| Element | Electron affinity (eV) |
|---|---|
| neon | unbound |
| tin | 1.11 |
| praseodymium | 0.11 |
| arsenic | 0.80 |
| lead | 0.36 |
| yttrium | 0.31 |